First-principles data

NiNp3O10 (nickel neptunium oxide) (space group P-1) | r²SCAN+U | formation energy -2.64 eV atom⁻¹
HfNb2Cr8Al (space group R3m) | DFT-r2SCAN | free-carrier plasma frequency 3.52 eV | RMS Fermi velocity 3.39 ×10⁵ m/s | electrical resistivity times electron MFP 14.3 ×10⁻¹⁶ Ω m² | smallest intraband plasma frequency 3.23 eV | largest intraband plasma frequency 3.66 eV | ρλ product along the best axis 13.3 ×10⁻¹⁶ Ω m²
PbZr3O2 (lead zirconium oxide) (space group P63/mmc) | r²SCAN+rVV10 | V/N 18.5 Å³ per atom
LiSmGe (lithium samarium germanide) (space group P-62m), (11-21) surface, half a layer of Li termination above 2 Ge and, on the other side, half a layer of Li termination above Ge | DFT-r2SCAN | average surface energy 1.09 J/m² | average of the principal surface stresses (mean of both faces, tension positive) 0.2 N/m
TiSnO4 (titanium tin oxide) (space group I-4m2) | DFT-r2SCAN | valence-band separation Ev1 − Ev2 0.29 eV
C4H12Co2N2O8P2 (space group P-1) | r²SCAN+U+rVV10 | V/N 8.7 Å³ per atom; vs measured: volume = 9.06 Å³/atom (293 K, diffraction)
C3H10N10O2 (space group P-1) | r²SCAN+rVV10 | dNN(H–N) 1.01 Å | dNN(C–H) 1.09 Å | dNN(O–N) 1.25 Å | nearest-neighbour N–N distance 1.30 Å | dNN(C–N) 1.32 Å
KTaO3/KTa0.75Nb0.25O3 on K0.5Na0.5Ta0.5Nb0.5O3(001) | a dielectric-dependent hybrid with spin–orbit coupling | valence-band edge of the first layer above that of the second layer -0.055 eV | theoretical bandgap of the first layer 3.823 eV | theoretical bandgap of the second layer 3.512 eV
ordered Ba0.5Sr0.5TiO3 (space group Imm2) | DFT-r2SCAN | mixing energy relative to BaTiO3 and SrTiO3 in the Amm2 structure 10.10 meV per atom
ordered Cs1.5Rb0.5NpTe3 (space group C2/m) | r²SCAN+rVV10 shifted to the HSE06 gap | theoretical absorption onset energy minus bandgap 0.21 eV | direct absorption onset at α = 10 μm⁻¹ 2.09 eV | direct contribution to the absorption coefficient at 589 nm 10 per μm | ideal solar cell efficiency for a 0.5 μm thick absorber with direct absorption only 26.4 %
Ba5Si2Sb (space group I4/mcm) | DFT-r2SCAN | log-log slope of magnetic moment versus volume -0.11 | bulk modulus 27.9 GPa
SrH2Cl4 (space group Fddd) | r²SCAN+rVV10 | formation energy -1.57 eV atom⁻¹
Dy3Fe2Si3 (dysprosium iron silicide) (space group Cmcm) | DFT-r2SCAN | net magnetic moment excluding 4f moments 0.00 μB per formula unit
AuRuF6 (gold ruthenium fluoride) (space group C2/m) | r²SCAN+rVV10 | distance to the convex hull 57 meV per atom | E_coh per atom 3.58 eV atom⁻¹ | crystal density 6.37 g cm⁻³ | energy of formation including the spin-orbit interaction -1.587 eV atom⁻¹
Zr4HfCrN6 (zirconium hafnium chromium nitride) (space group C2/m) | DFT-r2SCAN | V/N 12.9 Å³ per atom
BaGd2PtO5 (barium gadolinium platinum oxide) (space group P4/mbm), temp. 300 K | DFT-r2SCAN | phononic part of the thermal conductivity for heat flow along the crystallographic a axis 2.7 W/(m K) | phonon thermal conductivity along b 2.7 W/(m K) | κ_lat (c axis) 3.7 W/(m K)